Simulation summary

Formula; Symmetry; System; Method; Remark; Result; measured
C6 Co1 Cs2 Li1 N6; Fm-3m; -; DFT-r2SCAN; -; "density 2.83 g/cm^3; energy above the lowest-energy combination of other phases 49 meV atom⁻¹; cohesive energy (E_coh) 5.39 eV atom⁻¹"; -
CrWSi4N8; P-6m2; -; DFT-HSE06; -; theoretical smallest direct gap 0.94 eV; -
Cs2 F4 O2 Os1; I4/mmm; -; G0W0 from r2SCAN (with r2SCAN's spin-orbit coupling added); -; "theoretical direct bandgap Eg,dir (G0W0 with SOC) 5.12 eV; theoretical Eg,dir − Eg (G0W0+SOC) 0.00 eV"; -
As4 Ca3 U1; I4/mmm; -; r2SCAN+rVV10; -; "vdW-corrected r2SCAN phonon thermal conductivity κph in the direction of poorest heat conduction at 300 K 6.32 W m⁻¹ K⁻¹; coherence fraction κC/(κP + κC) at 300 K from r2SCAN BTE calculations 2 %; mode-averaged phonon linewidth normalized by frequency at 300 K in r2SCAN with van der Waals corrections 1.7 %; lattice thermal conductivity anisotropy κ_max/κ_min at 300 K (dispersion-corrected r2SCAN) 1.8; mean free path above which phonons carry half of the heat at 300 K (Boltzmann transport, r²SCAN) 44.7 nm; isotropic average of the lattice thermal conductivity tensor at 300 K without isotopic disorder (phonon Boltzmann equation, r2SCAN meta-GGA) 9.85 W m⁻¹ K⁻¹"; -
NbFeSb half-Heusler; -; at 3 GPa; DFT-PBEsol; without LO-TO splitting; highest phonon wavenumber at q = 0 (without LO–TO splitting) 279 cm⁻¹; -
C1 Cd1 Gd3; Pm-3m; -; DFT-r2SCAN; -; formation energy per atom -0.3 eV atom⁻¹; -
As2 Cs2 Sb1; C2/m; -; r2SCAN+rVV10; -; volume 41 Å³/atom; -
O6 Pb1 Pd2; R-3; -; r2SCAN+rVV10; -; "density 7.94 g/cm^3; cohesive energy (E_coh) 3.84 eV atom⁻¹"; -
Al1 Nb2 Pt1; F-43m; -; DFT-r2SCAN; -; "density 10.30 g/cm^3; cohesive energy (E_coh) 5.86 eV atom⁻¹; total DOS at the Fermi energy 0.808 per eV per atom"; -
Cr1 O4 Tc1; P2₁/c; -; r2SCAN+U; -; density 5.71 g/cm^3; -
Mn2VSe3; R3m; double counting: following, kelvin: 600; PBEsol+DMFT at 600 K, paramagnetic; -; "PM-phase electronic gap within DMFT 1.2 eV; largest long-time local moment (z component, paramagnetic DMFT) 4.8 μB; largest equal-time local moment ⟨m_z²⟩^(1/2) from dynamical mean-field theory (DMFT) 4.81 μB"; -
CrB-type VB; Cmcm; -; DFT-PBE; -; bulk elastic modulus 273 GPa; -
Cd2 O6 Sn1 Zr1; R3; -; DFT-HSE06; -; theoretical energy band gap 3.7 eV; -
Cs6 Fe1 Mo2 O10; P1; -; DFT-r2SCAN; -; "largest atomic magnetic moment 2.90 μB; magnetisation μ0M 0.00 T; energy of the lowest non-ferromagnetic order relative to the ferromagnetic state -282 meV per magnetic atom"; -
Cl4 W1; Fdd2; transition: Néel; r2SCAN+U+rVV10 fit to orders, Monte Carlo; -; Néel temperature TN from a fit to the energies of magnetic orderings 48 K; -
Na3GeS3; R-3; -; r2SCAN+rVV10; -; formation energy per atom -1.1 eV atom⁻¹; -
Fe6 Ga6 Ti1; Immm; -; DFT-r2SCAN; -; "largest atomic magnetic moment 2.50 μB; magnetisation μ0M 0.90 T; Fermi-level spin polarization magnitude 38 %"; -
Cu1 O2 Rh1; P6₃/mmc; temperature: 300; Boltzmann equation in PET-MAD, on a structure that the potential relaxed and DFT didn't; -; "coherence fraction κC/κL at 300 K (MLIP, BTE) 0.0 %; 4ph share of the total scattering rate of heat-carrying phonons at 300 K (phonon BTE with an ML potential) 15 %; mean free path above which phonons carry half of the heat at 300 K (Boltzmann transport, machine-learned potential) 91.1 nm"; -
O2 Ru1; P4₂/mnm; -; SevenNet-l3i5 (machine-learned potential); -; volume 11 Å³/atom; volume = 10.45 Å³/atom (diffraction)
Ga1 In2 Se1 Te2; Immm; at 1 GPa; DFT-r2SCAN; -; "unit-cell parameter a 4.187 Å; cell parameter along the b axis 6.062 Å; lattice parameter c 12.56 Å; density 6.598 g/cm^3; average distance from each atom to its closest neighbor 2.906 Å; shortest center-to-vertex distance in the Se coordination polyhedron 2.880 Å"; -
Co1 Lu1 Si2; Cmcm; -; DFT-r2SCAN; -; formation energy per atom -0.7 eV atom⁻¹; -
B2 Ti1; Cmmm; -; DFT-r2SCAN; -; formation energy per atom -1.1 eV atom⁻¹; B2 Ti1 (P6/mmm): formation enthalpy = -76.14 kcal/mol (298 K, direct synthesis calorimetry)
BaLa2O4; Fd-3m; -; DFT-r2SCAN; -; volume 21 Å³/atom; -
KBeP; P4/nmm; -; r2SCAN+rVV10; -; "density 2.28 g/cm^3; cohesive energy (E_coh) 3.29 eV atom⁻¹"; -